First-principles data

Cs2PaF7 (C2/c) by HSE06 hybrid DFT => calculated least direct gap 6.28 eV
Ga2AlPN2 (I-4m2) by GGA-PBEsol => lowest optical phonon at the zone centre (negative if imaginary) 114.1 cm⁻¹
O2Pd (Pnnm), temperature: 600, doping: 21 by r2SCAN meta-GGA => calculated band gap with spin-orbit coupling, negative for an overlap 0.46 eV
NdSbTe (P4/nmm) by r2SCAN+rVV10 => density 7.31 g/cm³, energy above competing phases -95 meV/atom, states at Fermi level 0.22 per eV per atom
O6Pb2TeZn (R3) by HSE06 hybrid DFT => calculated band gap 2.8 eV
GeMg12Mn2O16 (I4/mmm) by r2SCAN+U => density 3.98 g/cm³
ThBeB (P-6m2) by GGA-PBEsol => logarithmic mean energy of the phonons that couple 19.3 meV, London penetration depth without defects 49 nm, coherence length without defects 53 nm, spread of the superconducting gap over the Fermi surface 19 %, product of λ and the phonons' mean square energy 865 meV²
CoF2 (Pa-3) by r2SCAN+U => volume 11 Å³/atom; vs measured: CoF2 (P42/mnm): volume 11.69 Å³/atom (diffraction)
S2SnSr (Fd-3m) by r2SCAN meta-GGA => volume 26 Å³/atom
CdI2-type Cl2V by r2SCAN+rVV10 => exfoliation energy 13.8 meV/Å²
Cu3MnO5 (C222_1), transition: Curie by LDA force theorem => Curie-Weiss temperature by the force theorem 211 K, magnon bandwidth by the force theorem 80 meV
Mg3W2TeO12 (P2/c) by r2SCAN meta-GGA => volume 11 Å³/atom